First-principles data

According to r2SCAN meta-GGA, MnRuIrSb (F-43m) has a density of 12.74 g cm⁻³, a formation energy ΔE_cp relative to the most competing phases of 128 meV/atom, an E_coh of 5.02 eV atom⁻¹ and a N(E_F) of 0.43 per eV per atom. According to VASP (PBE+U), Be–P in 25 nm of Ga26In10N36 has a defect level above the VBM of 0.7381 eV, a capture barrier for electrons of 0.506 eV, a log10 of the Shockley–Read–Hall lifetime of -5.22 s and an IQE (1000 A/cm²) of 62.9 %. According to PBE+D4, beta-MgCl2 (P-3m1) has a static dielectric constant of 5.4. At the r2SCAN meta-GGA level, Ca₂VO₃I (P2₁/m, no. 11) shows a density of 4.22 g cm⁻³, an E_coh of 5.35 eV atom⁻¹ and a N(E_F) of 0.156 per eV per atom. At the r2SCAN meta-GGA level, hafnium orthosilicate (I4₁/amd, no. 141) shows a static dielectric constant of 11.6. As measured, it has a static permittivity of 9.71 (powder, LCR meter at 1 MHz). At the r2SCAN meta-GGA level, Sc₂MgGe₂ (P4/mbm, no. 127) shows a density of 4.47 g cm⁻³, a formation energy ΔE_cp relative to the most competing phases of -17 meV/atom, an E_coh of 4.27 eV atom⁻¹ and a N(E_F) of 0.28 per eV per atom. At the r2SCAN meta-GGA level, NbRu (P4/mmm) shows a formation energy from the elements of -0.23 eV atom⁻¹. At the HSE06 hybrid DFT level, antifluorite lithium telluride (Fm3̄m, no. 225) (+2.4% [111] uniaxial strain, lateral dimensions fixed) shows a computed direct band gap of 3.827 eV.